DFT results

1. orthorhombic NaZnGe (Imm2): isotropic Eliashberg theory in PBEsol superconducting T<sub>c</sub> within the isotropic approximation to Eliashberg theory 2.8 K
2. rhombohedral Zn<sub>3</sub>Ge<sub>2</sub>Te<sub>5</sub> (R3m): r2SCAN+rVV10 mean atomic volume 27.9 Å^3/atom
3. SnPb5C2 (I-4): AM05 (remark: doubtful: it includes the strain energy of another functional's geometry) enthalpy of formation 0.99 eV/atom
4. AgCuCdGeS4 (I-4): DFT-LDA (remark: without LO-TO splitting) highest Γ-point phonon frequency 369 cm^-1
5. Th3N4 (R-3m), electrons: r2SCAN + SOC thermopower S with 1e+18 carriers/cm³ at 600 K -719 μV K⁻¹, thermopower S with 1e+19 carriers/cm³ at 600 K -520 μV K⁻¹, thermopower S with 1e+20 carriers/cm³ at 600 K -323 μV K⁻¹, thermopower S with 1e+21 carriers/cm³ at 600 K -138 μV K⁻¹
6. massicot (PbO), point defect Co<sub>Pb</sub>, in the growth that favours it most: r2SCAN+rVV10 with HSE06 band edges E<sub>f</sub>(q = +3, E<sub>F</sub> = E<sub>VBM</sub>) -0.53 eV, E<sub>f</sub>(q = +2, E<sub>F</sub> = E<sub>VBM</sub>) -1.16 eV, E<sub>f</sub>(q = +1, E<sub>F</sub> = E<sub>VBM</sub>) -0.44 eV, E<sub>f</sub>(q = 0, E<sub>F</sub> = E<sub>VBM</sub>) 1.17 eV, E<sub>f</sub>(q = -1, E<sub>F</sub> = E<sub>VBM</sub>) 4.04 eV, E<sub>f</sub>(q = -2, E<sub>F</sub> = E<sub>VBM</sub>) 7.40 eV
7. monoclinic SrBr<sub>2</sub>·2H<sub>2</sub>O (C2/c): r2SCAN meta-GGA V<sub>zz</sub> at the Sr nucleus 5.76 ×10²¹ V/m², EFG asymmetry parameter η at the Sr site 0.57, size of the Sr NMR quadrupolar coupling C<sub>Q</sub> 42.5 MHz, highest Sr NQR frequency 6.89 MHz, V<sub>zz</sub> at the O nucleus -13.4 ×10²¹ V/m², EFG asymmetry parameter η at the O site 0.80
8. tetragonal NaBeP (P4/nmm): DFT (PBEsol) B<sub>0</sub> 53 GPa
9. cubic HfNbMo<sub>2</sub> (Fm-3m): r2SCAN meta-GGA σ<sub>abs</sub>/V for a small spherical nanoparticle in water at λ = 400–700 nm 14 μm²/μm³, σ<sub>abs</sub>/V for a small spherical nanoparticle in water at λ = 700–1350 nm 3.8 μm²/μm³
10. rhombohedral Ag<sub>6</sub>NbF<sub>12</sub> (R-3): r2SCAN meta-GGA enthalpy of formation -1.87 eV/atom
11. cubic Ni<sub>2</sub>In (Fd-3m): DFT-LDA mean atomic volume 13.0 Å^3/atom [expt.: Ni2In (P63/mmc): volume 13.56 Å³/atom (diffraction)]
12. orthorhombic Sr<sub>2</sub>AlCrO<sub>5</sub> (Ima2): r2SCAN meta-GGA maximum local magnetic moment 2.37 Bohr magnetons, magnetization 0.00 T, min(E<sub>non</sub>-FM) − E<sub>FM</sub> -89 meV per magnetic atom
13. orthorhombic La<sub>4</sub>N<sub>2</sub>S<sub>3</sub> (Pnnm): r2SCAN meta-GGA position of the strongest infrared absorption band 284 cm^-1, intensity of the strongest IR band 2284 km/mol, total IR intensity 9330 km/mol, highest infrared-active longitudinal optical mode frequency 535 cm^-1
14. Rb4Ge(P2S6)2 (C2/c), on the r2SCAN+rVV10 structure: G0W0@HSE06 computed E<sub>g</sub>^dir 4.29 eV
15. orthorhombic BaCuV<sub>2</sub>O<sub>7</sub> (Pnma): r2SCAN meta-GGA square root of the per-axis mean-square displacement (MSD) of Ba at 0 K 0.038 Å, square root of the per-axis mean-square displacement (MSD) of Cu at 0 K 0.041 Å, square root of the per-axis mean-square displacement (MSD) of V at 0 K 0.039 Å, square root of the per-axis mean-square displacement (MSD) of O at 0 K 0.064 Å
16. Ag (111) on MgF<sub>2</sub> (101) (rutile type): r2SCAN+rVV10 with HSE06 band edges n-SBH 3.08 eV
17. tetragonal Zn<sub>2</sub>SnSe<sub>4</sub> (P-42m): r2SCAN+rVV10 slope of E<sub>g</sub> versus pressure 6.0 meV/GPa, computed band gap volume deformation potential -0.28 eV, computed hydrostatic deformation potential of the lowest direct gap (dE/d ln V) -0.28 eV, inverse volume compressibility 46.3 GPa
18. tetragonal SrZnO (P4/nmm): r2SCAN meta-GGA mass density 5.70 g cm⁻³, energy above the convex hull of competing phases 53 meV/atom, crystal binding energy relative to isolated atoms 3.98 eV/atom, density of states at the Fermi energy 0.10 per eV per atom
19. In2GaAlP4 (P3m1): HSE06 hybrid DFT (remark: without LO-TO splitting) highest Γ-point phonon frequency 443 cm^-1
20. CoFeGe2O6 (C2/c): r2SCAN+U shear modulus 57.2 GPa, E-modulus 150 GPa, transverse contraction ratio 0.31, mass density 5.26 g cm⁻³, inverse volume compressibility 130 GPa, universal anisotropy factor A<sub>U</sub> 0.45
21. Sr2CaAg2 (P4/mbm): r2SCAN meta-GGA unscreened Drude plasma frequency ħω_p 3.08 eV, lowest plasmon frequency 4.44 eV, transparency bandwidth above the plasmon resonance 0.00 eV, plasmonic quality factor −ε<sub>1</sub>/ε<sub>2</sub> at 633 nm 1.5, fraction of incident sunlight absorbed by an opaque specimen 30 %, visible transmittance T<sub>vis</sub> at a film thickness of 10 nm 50 %
22. AuInSb (P4/nmm): DFT (PBEsol) lowest zone-center optical phonon frequency (negative if imaginary) 49.91 cm^-1, e-ph resistivity at 300 K (I ∥ ab) 13.61 μΩ cm, c-axis electron-phonon resistivity at 300 K 16.14 μΩ cm, total EPC strength λ 0.476, 300 K electron mean free path 9.918 nm
23. orthorhombic FeNi<sub>4</sub>Pt (Cmmm): r2SCAN meta-GGA mean Fe Bader volume 9.7 Å³, mean Ni Bader volume 10.9 Å³, mean Pt Bader volume 17.0 Å³
24. LaScO<sub>3</sub>/LaAl<sub>0.25</sub>Lu<sub>0.75</sub>O<sub>3</sub> interface grown on BaSnO<sub>3</sub>(001): a dielectric-dependent hybrid + SOC valence band step from LaAl<sub>0.25</sub>Lu<sub>0.75</sub>O<sub>3</sub> to LaScO<sub>3</sub> -0.378 eV, computed E<sub>g</sub>(LaScO<sub>3</sub>) 6.04 eV, computed E<sub>g</sub>(LaAl<sub>0.25</sub>Lu<sub>0.75</sub>O<sub>3</sub>) 6.32 eV
25. orthorhombic Zr<sub>4</sub>CN (Cmmm), -2% biaxial strain in the (010) plane: DFT (PBEsol) mean atomic volume 15.7 Å^3/atom
26. tetragonal Ag<sub>3</sub>Te<sub>2</sub> (P-42<sub>1</sub>m): r2SCAN+rVV10 DOS at E<sub>F</sub> with SOC 0.65 per eV per atom
27. hexagonal Zn<sub>2</sub>In<sub>2</sub>S<sub>5</sub> (P6<sub>3</sub>mc), at 600 K: r2SCAN+rVV10 phonon frequency below which 50% of the heat is carried 44 cm^-1, phonon frequency below which 90% of the heat is carried 105 cm^-1
28. tetragonal TiTaWRh (P4mm): r2SCAN meta-GGA σ<sub>abs</sub>/V for a small spherical nanoparticle in water at λ = 400–700 nm 12 μm²/μm³, σ<sub>abs</sub>/V for a small spherical nanoparticle in water at λ = 700–1350 nm 3.0 μm²/μm³
29. Sr2Ag5Sn3 (Ibam): r2SCAN meta-GGA DOS at the Fermi level 0.36 per eV per atom
30. Heusler ZrCo<sub>2</sub>Al: PET-OMat-S (machine-learned potential) mean atomic volume 13.9 Å^3/atom
31. rhombohedral LaAg<sub>3</sub>F<sub>12</sub> (R-3c): HSE06 hybrid DFT computed E<sub>g</sub>^dir 3.61 eV, computed band gap including spin-orbit coupling 3.54 eV
32. LiMnIn4Se8 (R3m): r2SCAN+rVV10 ω<sub>p</sub> 1.08 eV, Fermi velocity v<sub>F</sub> (rms) 2.22 ×10⁵ m/s, ρ·λ 107 ×10⁻¹⁶ Ω m², minimum plasma energy ħω_p 0.99 eV, ω<sub>p</sub>,max 1.24 eV, resistivity–mean free path product along the best axis 85.8 ×10⁻¹⁶ Ω m²